[DFT (LDA)] Zn5HgTe6 (P3m1): direction-averaged hole mass mh (harmonic mean) = 0.192 m0
[DFT-r2SCAN] TlOCl (Pmmn, orthorhombic): density ρ = 6.44 g/cm³, ΔE vs. competing phases = 0 meV per atom, atomization energy per atom = 2.91 eV per atom
[DFT-r2SCAN] Ga3Pt (Pm-3n, cubic): calculated band gap Eg = 0.00 eV
[DFT-r2SCAN] WIrB6 (P3m1, trigonal), NM calculation: density ρ = 10.53 g/cm³, atomization energy per atom = 6.67 eV per atom, N(EF) = 0.29 per eV per atom
[DFT-PBEsol] cubic ZnSe, +2% isotropic strain within the (001) plane: mean atomic volume = 22.6 A^3/atom [observed: unstrained ZnSe (F-43m): volume = 22.76 Å³/atom (diffraction)]
[HSEsol] NaAgTe (Pnma): magnetization M = 0.00 μB per atom
[DFT-r2SCAN] Nb12SnGe2Te (Fm-3, cubic): heat of formation = -0.29 eV per atom
[DFT-r2SCAN] Sc5Pt2 (C2/c, monoclinic): electron velocity at the Fermi level = 1.46 10⁵ m/s